First-principles data

r2SCAN meta-GGA run on Zn3PtCa2Ge4 (P-4m2, No. 115) finished: mean Ca Bader volume = 14.2 Å3, mean Pt Bader volume = 24.4 Å3, mean Zn Bader volume = 16.3 Å3, mean Ge Bader volume = 21.9 Å3
r2SCAN meta-GGA run on Co5Ta (Cmmm, No. 65) finished: incompressibility = 228 GPa
r2SCAN meta-GGA run on Y3O (R-3c, No. 167) finished: Y 4d PDOS at EF (states/eV/Y atom) = 0.94, O 2p PDOS at EF (states/eV/O atom) = 0.050
r2SCAN+rVV10 run on HfMnSe4 (P2/m, No. 10) finished: stiffness matrix element C44 = 9.7 GPa, stiffness matrix element C55 = 9.8 GPa, stiffness matrix element C66 = 42.1 GPa, stiffness matrix element C15 = -4.7 GPa, stiffness matrix element C25 = 3.7 GPa, stiffness matrix element C35 = -0.5 GPa
r2SCAN+rVV10 run on AlHg2CsSe4 (I222, No. 23) finished: energy above the hull (EAH) = 28 meV per atom, crystal binding energy relative to isolated atoms = 2.89 eV atom⁻¹, mass density = 5.81 g/cc, ΔHf (incl. SOC) = -0.796 eV atom⁻¹
r2SCAN meta-GGA run on CrMnMgS4 (C2/c, No. 15) finished: stiffness matrix element C44 = 43.2 GPa, stiffness matrix element C55 = 39.6 GPa, stiffness matrix element C66 = 41.9 GPa, stiffness matrix element C15 = -1.5 GPa, stiffness matrix element C25 = 3.2 GPa, stiffness matrix element C35 = -2.0 GPa
r2SCAN+U+rVV10 shifted to the HSE06 gap run on Na3In3VCl8 (R-3m) finished: theoretical onset–gap separation (E_onset − E_gap) = 0.63 eV, photon energy hν at the 10 per micron onset of direct absorption = 3.79 eV, α at 589 nm (direct transitions only) = 0.00 per μm, theoretical maximum power conversion efficiency of a 0.5 μm thick solar cell from direct absorption = 5.9 %
r2SCAN meta-GGA run on IrCoLa (C2/m, No. 12) finished: main component Vzz of the EFG tensor at La = -3.28 ×10²¹ V/m², modulus of the lanthanum nuclear quadrupole coupling e²Qq/h = 16.4 MHz, highest-frequency La NQR line = 3.48 MHz, main component Vzz of the EFG tensor at Co = -3.29 ×10²¹ V/m², EFG asymmetry parameter η at the Co site = 0.60
r2SCAN meta-GGA run on Ti4NbCo3 (Pmmm) finished: total magnetic moment per atom = 0.19 μ_B/atom
r2SCAN meta-GGA run on La5Ge3N9 (Aea2) finished: energy above the hull (EAH) = 0.0 meV per atom, crystal binding energy relative to isolated atoms = 5.45 eV atom⁻¹, mass density = 6.59 g/cc
r2SCAN+U run on ZnMnF4 (P21/c) finished: total magnetic moment per atom = 0.00 μ_B/atom
r2SCAN+U run on Fe2Se3O12 (R-3, No. 148) finished: energy above the hull (EAH) = 0.0 meV per atom, mass density = 3.69 g/cc
HSE06 hybrid DFT run on CuAuBr4 (C2/c) finished: theoretical bandgap in the monolayer limit = 1.12 eV
HSE06 hybrid DFT run on Sm2MnRhO6 (P-1) (remark: 4f levels left out) finished: theoretical direct band gap = 2.17 eV
SCAN+rVV10 run on Ga4Al2AsSb5 (P3m1), Te substituting for Sb (site 3 of 5), 1 in 20 (remark: doubtful: it includes the strain energy of another functional's geometry) finished: substitution energy = 0.19 eV
r2SCAN meta-GGA run on Sn4Pa(112) slab (I4/m, No. 87) finished: electron work function = 4.19 eV
HSE06+SOC run on Sc2Te3 (P-31c), electrons finished: S at carrier concentration 1e+18 cm⁻³ and T = 300 K = -644 uV/K, S at carrier concentration 1e+19 cm⁻³ and T = 300 K = -447 uV/K, S at carrier concentration 1e+20 cm⁻³ and T = 300 K = -253 uV/K, S at carrier concentration 1e+21 cm⁻³ and T = 300 K = -69 uV/K
PET-OMat-S (machine-learned potential) run on USbAs (P4/nmm, No. 129) finished: V/N = 24.2 Å³ per atom [measured: volume 24.32 Å³/atom (diffraction)]
r2SCAN meta-GGA run on Ti4Mn2Rh4Au2Al3Ga (Fmm2) finished: DOS within ~0.4 eV of EF = 0.372 states/eV per atom
r2SCAN+rVV10 run on PtCuCl6 (C2/m, No. 12) finished: electron effective mass m* = 19.00 m_0
r2SCAN+rVV10 with HSE06 band edges run on Mg2Ga2SeS4 (P-3m1), Se vacancy, in the growth that favours it most (remark: further charges may be stable) finished: formation energy (EF = Eg/2) = 1.03 eV
r2SCAN meta-GGA run on Y2CN3I (Cmmm, No. 65) finished: V/N = 17.0 Å³ per atom
r2SCAN meta-GGA run on Pd5Cu2Sb (I4/mmm) finished: V/N = 14.7 Å³ per atom
r2SCAN meta-GGA run on Al2SrS4 (Cccm, No. 66), at a temperature of 300 K finished: frequency at which the normalised accumulated lattice thermal conductivity for 100 nm crystallites reaches 50% = 115 cm-1, frequency at which the normalised accumulated lattice thermal conductivity for 100 nm crystallites reaches 90% = 276 cm-1